Computed values

Crystal, Symmetry, Functional, Result, observed
Zr₃ScP₄, P2/c, r²SCAN, formation energy relative to the convex hull 22 meV/atom; crystal binding energy relative to isolated atoms 5.91 eV atom⁻¹; total density of states (TDOS) at E_F 0.39 per eV per atom; unrenormalized Sommerfeld coefficient γ_0 7.44 mJ/(mol K²); density 4.96 g/cm³, -
Bi₄InBa₂, I4/mmm, r2SCAN+rVV10, formation energy relative to the convex hull 105 meV/atom; crystal binding energy relative to isolated atoms 3.08 eV atom⁻¹; total density of states (TDOS) at E_F 0.41 per eV per atom; unrenormalized Sommerfeld coefficient γ_0 6.79 mJ/(mol K²); density 7.99 g/cm³; formation enthalpy with spin-orbit coupling -0.641 eV atom⁻¹, -
Na3PaSn2S6, C2/m, r²SCAN, heat capacity at 50 K and constant volume 104 J/(mol K); heat capacity at 100 K and constant volume 203 J/(mol K); heat capacity at 200 K and constant volume 268 J/(mol K); heat capacity at 298 K and constant volume 284 J/(mol K); heat capacity at 600 K and constant volume 295 J/(mol K); heat capacity at 1000 K and constant volume 298 J/(mol K), -
Al₂MgTe₄, I4̄2m, r2SCAN+rVV10, phonon entropy S_ph(50 K) 44.8 J/(mol K); phonon entropy S_ph(100 K) 105.7 J/(mol K); phonon entropy S_ph(200 K) 196.7 J/(mol K); phonon entropy S_ph(298 K) 259.0 J/(mol K); phonon entropy S_ph(600 K) 376.6 J/(mol K); phonon entropy S_ph(1000 K) 464.8 J/(mol K), -
delafossite AgAlO2, R-3m, r²SCAN, V(300 K) 11.14 Å3/atom; crystal density (300 K) 6.22 g/cm³; bulk modulus K_0 in the static approximation 172 GPa; bulk modulus K at T = 0 K 167 GPa; bulk modulus K at T = 300 K 165 GPa; constant-pressure heat capacity at 300 K 74.0 J/(mol K), AgAlO2 (P63/mmc): volume = 11.09 Å³/atom (diffraction)
Sc2HfZrN4, P2/m, r²SCAN, formation energy relative to the convex hull 10 meV/atom; crystal binding energy relative to isolated atoms 7.01 eV atom⁻¹; total density of states (TDOS) at E_F 0.23 per eV per atom; unrenormalized Sommerfeld coefficient γ_0 4.32 mJ/(mol K²); density 7.45 g/cm³; formation enthalpy with spin-orbit coupling -2.101 eV atom⁻¹, -
Fe₂LaSi₂, I4/mmm, PBEsol+DMFT, Sommerfeld coefficient γ 10.280 mJ/(mol K²), -
Y₆Ge₄SiTe, Cmcm, "r2SCAN, quasi-harmonic to first order, at constant pressure, with the electrons' part, if any", r2SCAN isobaric heat capacity at 300 K 295 J/(mol K), -
Cu₂SrKCl₆, P1̄, r2SCAN+U+rVV10, formation energy relative to the convex hull 117 meV/atom; total density of states (TDOS) at E_F 0.88 per eV per atom; unrenormalized Sommerfeld coefficient γ_0 20.7 mJ/(mol K²); density 2.67 g/cm³, -
MnCr₃Zr₂, C2/m, r²SCAN, formation energy relative to the convex hull 76 meV/atom; crystal binding energy relative to isolated atoms 4.15 eV atom⁻¹; total density of states (TDOS) at E_F 0.68 per eV per atom; unrenormalized Sommerfeld coefficient γ_0 9.60 mJ/(mol K²); density 6.55 g/cm³, -
ZnMgF₄, Pnc2, r²SCAN, heat capacity at 50 K and constant volume 15.6 J/(mol K); heat capacity at 100 K and constant volume 52.8 J/(mol K); heat capacity at 200 K and constant volume 103.8 J/(mol K); heat capacity at 298 K and constant volume 124.8 J/(mol K); heat capacity at 600 K and constant volume 142.8 J/(mol K); heat capacity at 1000 K and constant volume 147.0 J/(mol K), -
TaMo7, P4/mmm, r²SCAN, formation energy relative to the convex hull 4 meV/atom; crystal binding energy relative to isolated atoms 5.99 eV atom⁻¹; total density of states (TDOS) at E_F 0.43 per eV per atom; unrenormalized Sommerfeld coefficient γ_0 8.16 mJ/(mol K²); density 11.14 g/cm³; formation enthalpy with spin-orbit coupling -0.070 eV atom⁻¹, -
In₄Ba₉N, I4/m, r²SCAN, formation energy relative to the convex hull 18 meV/atom; crystal binding energy relative to isolated atoms 2.82 eV atom⁻¹; total density of states (TDOS) at E_F 0.77 per eV per atom; unrenormalized Sommerfeld coefficient γ_0 25.5 mJ/(mol K²); density 4.79 g/cm³, -
Al₃AgAs₂Te₂, P4̄m2, "r2SCAN, harmonic", "first phonon band gap edge ratio from r2SCAN (upper/lower, 1 when there is no gap) 1.45; E_ZPE (r2SCAN) 35.0 meV/atom; r2SCAN vibrational entropy at 298 K 274.4 J/(mol K)", -
Au₄AgTi, Pmmm, r²SCAN, formation energy relative to the convex hull 53 meV/atom; crystal binding energy relative to isolated atoms 3.77 eV atom⁻¹; total density of states (TDOS) at E_F 0.50 per eV per atom; unrenormalized Sommerfeld coefficient γ_0 7.08 mJ/(mol K²); density 15.13 g/cm³; formation enthalpy with spin-orbit coupling -0.237 eV atom⁻¹, -
Sc6MgIr5, Immm, r²SCAN, formation energy relative to the convex hull 15 meV/atom; crystal binding energy relative to isolated atoms 6.09 eV atom⁻¹; total density of states (TDOS) at E_F 0.35 per eV per atom; unrenormalized Sommerfeld coefficient γ_0 9.8 mJ/(mol K²); density 10.14 g/cm³; formation enthalpy with spin-orbit coupling -0.951 eV atom⁻¹, -